First-principles data

| Formula | Symmetry | System | Theory | Remark | Result | expt. |
|---|---|---|---|---|---|---|
| Sc5Ni2 | C2/c, #15 | - | r²SCAN | - | elastic constant C46 0.4 GPa | - |
| HfOS | P213 | S on O's site, in the growth that favours it most | r²SCAN with HSE06 band edges | further charges may be stable | ΔHf (EF = E_VBM + Eg/2) 1.59 eV | - |
| MgSnN2 | Pna21 | at 600 K | r²SCAN | - | median heat-carrier MFP 160 nm; median phonon group velocity (heat-carrying modes) 3.3 km/s; thermal-conductivity-weighted median phonon lifetime 41 ps | - |
| barium stannate (110) covered by indium(101), coincidence cell 3 | - | - | r²SCAN+rVV10 | this method failed a lab check: work of separation | W_sep 1.04 J/m^2 | - |
| Ho2Zn(SO4)2(TeO3)2 | P-1, #2 | temperature: 300 K | r²SCAN | - | cubic anharmonicity of the forces at classical thermal amplitudes as a percentage of the harmonic term 14; percentage contribution of four-phonon processes to the scattering of heat-carrying phonons 28; wave-like tunneling share of κL in percent 19 | - |
| KNaMg2Si4O10F2 | C2/m | at 600 K | r²SCAN | - | median heat-carrier MFP 3.7 nm; median phonon group velocity (heat-carrying modes) 3.9 km/s; thermal-conductivity-weighted median phonon lifetime 0.86 ps | - |
| Mg2NiTa2O8 | C2/c, #15 | - | r²SCAN | without scattering by spins | κL along a at 300 K (BTE, r2SCAN) 4.84 W/mK; κL along b at 300 K (r2SCAN, phonon BTE) 5.05 W/mK; κL,c(300 K) from DFT (r2SCAN) + phonon BTE 6.48 W/mK; isotope-pure κph at T = 300 K, averaged over directions (BTE, r2SCAN) 5.48 W/mK; LTC in the direction of easiest heat flow at 300 K from the phonon Boltzmann equation at the r2SCAN level 6.53 W/mK | - |
| half-Heusler yttrium platinum antimonide | - | conduction-band electrons | r²SCAN + SOC | The undoped crystal's own electrons and holes change the coefficient by 10 μV/K or more up to 10¹⁸ per cm³ at 600 K and up to 10¹⁹ at 900 K, and the second set's often at heavier doping and lower temperature too. Those values, of which some even have their sign reversed, hang on the gap, and on giving electrons and holes the same relaxation time. HSE06 gives these bands a gap of 0.58 eV | thermopower at 600 K for a doping level of 1e+18 cm⁻³ -200 uV/K; thermopower at 600 K for a doping level of 1e+19 cm⁻³ -310 uV/K; thermopower at 600 K for a doping level of 1e+20 cm⁻³ -250 uV/K; thermopower at 600 K for a doping level of 1e+21 cm⁻³ -131 uV/K | - |
| Cu2ZnSiSSe3 | Cm, #8 | +1.6% (001) biaxial strain, out-of-plane dimension fixed | HSE | without LO-TO splitting | highest-frequency Γ mode without LO–TO splitting 456 cm⁻¹ | - |
| BaSrO2 | P4/mmm, #123 | - | GW (G0W0 from r²SCAN) | - | theoretical direct band gap 4.23 eV; QP weight at the VBM 0.76; Z_CBM 0.84; theoretical Eg (with SOC) 4.11 eV; theoretical direct band gap with SOC 4.12 eV | - |
| FrFeSe2 | C2/c, #15 | - | r²SCAN+rVV10 | - | conduction-band density-of-states effective mass 5.3 mₑ; conduction band effective density of states Nc at 300 K 3e+20 cm^-3; gap to the next-higher conduction band in the same spin channel 0.03 eV; effective mass of a hole (m*h) 1.2 mₑ; hole DOS effective mass 1.6 mₑ; effective density of states at the valence band edge at 300 K 5e+19 cm^-3 | - |
| TiV2C(010) surface | Cmcm, #63 | 4.3 Å thick film | r²SCAN | - | mean nearest-neighbor separation 2.217 angstrom; geometric slab thickness excluding atomic radii 3.299 angstrom; minimum interatomic distance 2.211 angstrom | - |
| Ba2Ag4Zn2SiGe | Pmm2, #25 | 1/1 SL | optB86b-vdW | - | theoretical electronic band gap 0.0 eV | - |
| YMg3Cu2 | P63/mmc | - | r²SCAN | - | (ρλ)_max (worst transport axis) 13.6 ×10⁻¹⁶ Ω m² | - |
| Pb7Cl2F12 | P-6, #174 | - | r²SCAN | - | cell volume per atom 17 A^3/atom | volume = 17.32 Å³/atom (diffraction) |
| CaSnN2 | I-42d, #122 | - | GGA-PBEsol | - | frequency of the lowest Γ-point optical mode (negative values denote imaginary frequencies) 153.8 cm⁻¹ | - |